formula & symmetry & system & method & remark & result & experiment \\
\hline
Sc₂ErNa₃Se₆ & C2/m & - & r2SCAN shifted to the HSE06 gap & - & refractive index at 589 nm normal to the ab plane 2.45; b-axis refractive index at 589 nm 2.71; n (E ∥ a, λ = 589 nm) 2.71 & - \\
AgSb₂Te₄ & R3̄m & - & r2SCAN+rVV10 & - & theoretical band-gap energy 0.00 eV & - \\
CoRhIn4 & Pmmm & 1 + 1 superlattice & SevenNet-0 (machine-learned potential) & - & volume per atom 20.7 Å3/atom & - \\
Ca2VIr3 & P63/mmc & - & DFT-r2SCAN & - & average net Bader charge per Ca atom 1.32 e; average net Bader charge per V atom 1.07 e; average net Bader charge per Ir atom -1.24 e & - \\
dicobalt boride (Co₂B) & I4/mcm & - & r2SCAN-L & - & spin moment at the Co site 1.28 μ_B & ordered moment 0.81 μB (single crystal, for Co, magnetometry) \\
spinel MgV2O4 & Fd-3m & Ru substituting for Mg, 1 in 4 & DFT-PBEsol & not the ground state; doubtful & ΔE_sub 6.50 eV & - \\
piemontite (Ca₂MnAl₂Si₃O₁₃H) & - & - & r2SCAN+U & - & shear elastic modulus 60.4 GPa; elastic modulus (E) 157 GPa; ν 0.30; density 3.48 g/cm3; inverse volume compressibility 127 GPa; elastic anisotropy (universal index) 0.68 & density 3.4 g/cm³ (piemontite) \\
GeSi₃C₃Sn & Cm & (010) plane strained biaxially by +0.5% & DFT-HSE06 & - & theoretical direct gap Eg,dir 0.770 eV & - \\
La6CoPdPt2 & R3 & - & DFT-r2SCAN & - & electric field gradient Vzz at Co -2.51 ×10²¹ V/m²; quadrupole asymmetry parameter for cobalt 0.00; magnitude of e²qQ/h at the Co site 25.5 MHz; highest NQR transition frequency for Co 5.47 MHz; electric field gradient Vzz at Pd -6.56 ×10²¹ V/m²; quadrupole asymmetry parameter for palladium 0.00 & - \\
Sr3Bi2Se6 & R-3m & - & r2SCAN+rVV10 & - & volume per atom 29.8 Å3/atom & - \\
Ir₂ZrMg & P4/mmm & - & DFT-r2SCAN & - & mean Mg Bader volume 5.1 Å^3; mean Zr Bader volume 11.7 Å^3; mean Ir Bader volume 24.3 Å^3 & - \\
Co0.233Rh0.767Ga & Pm-3m & random alloy & DFT-r2SCAN & - & energy of mixing 7.6 meV per atom; regular-solution interaction parameter 0.085 eV per shared site; density 10.21 g/cm3; relative volume deviation from Vegard's law 0.9 % & - \\
CoCu₂F₆ & Cc & - & r2SCAN+U & - & magnetic moment per atom 0.00 Bohr magnetons per atom & - \\
MnAgTl₂Br₆ & C2/m & - & r2SCAN+U+rVV10 & - & first-neighbor distance r(Mn–Br) 2.59 Å; first-neighbor distance r(Ag–Br) 2.66 Å; first-neighbor distance r(Tl–Br) 3.33 Å & - \\
In₅CuTe₈ & P4̄2m & - & r2SCAN+rVV10 and r2SCAN & signs depend on the cell's orientation & piezoelectric coefficient d14 -7.2 pC/N; piezoelectric coefficient d36 -6.6 pC/N & - \\
Ga2GeSe & I-42d & electrons & HSE06 + SOC & - & peak relaxation-time-normalized power factor at room temperature with S at least 100 μV K⁻¹ in absolute value 1.0 ×10¹⁰ W/(m K² s) & - \\
InTl₂KBr₆ & R3̄ & - & r2SCAN+rVV10 & - & me* (∥ ab) 4.0 m0; electron effective mass along c 1.1 m0 & - \\
Ba2CaAu & P4/mmm & on the lattice of Ba2SrAu & DFT-HSE06 & - & theoretical band-gap energy 0.00 eV & - \\
MgSr₂As₂ & Cmc2₁ & - & r2SCAN+rVV10 & - & energy above the hull (EAH) 0.0 meV per atom; cohesive energy of the solid 3.65 eV atom⁻¹; density 4.07 g/cm3 & - \\
MgCdPo2 & R3m & - & the study of doping limits (r2SCAN, against HSE06's band edges) & - & depth of the n-type pinning level below the bottom of the conduction band -0.87 eV; Fermi-level limit for hole doping, measured upward from the top of the valence band 0.14 eV & - \\
AuAlTe2 & P42/m & Al on Te's site, in the growth that favours it most & r2SCAN+rVV10 with HSE06 band edges & further charges may be stable; From another starting structure this defect rearranged the whole cell, so a lower form exists, its energies are upper limits, and its levels may be wrong & defect formation enthalpy with the Fermi energy at midgap 2.01 eV & - \\
NaNpO3 & Cc & - & r2SCAN+U & - & neptunium site moment 1.76 μ_B & - \\
TaZrB₃ & Cmcm & - & DFT-r2SCAN & - & elastic constant C44 228 GPa; elastic constant C55 269 GPa; elastic constant C66 258 GPa & - \\
CrLaSi₂ & Cmcm & - & DFT-r2SCAN & not the ground state & lowest zone-center optical phonon frequency (negative if imaginary) 93.76 cm⁻¹ & - \\